Computed values

titanium germanide TiGe in P6$_{3}$/mmc by MACE-MPA-0 (machine-learned potential) -> average volume per atom 21.7 Å³ per atom
potassium iron sulfide K$_{3}$Fe$_{2}$S$_{4}$ in P1 by DFT (r2SCAN) -> average volume per atom 26.7 Å³ per atom
vanadium rhenium bromide VReBr$_{6}$ in P$\bar{6}$2m by r2SCAN+U+rVV10 -> average volume per atom 28.0 Å³ per atom
AuCu3-type Pd$_{3}$Lu by PET-OMAD-S (machine-learned potential) -> average volume per atom 16.3 Å³ per atom [experiment: volume 16.35 Å³/atom (diffraction)]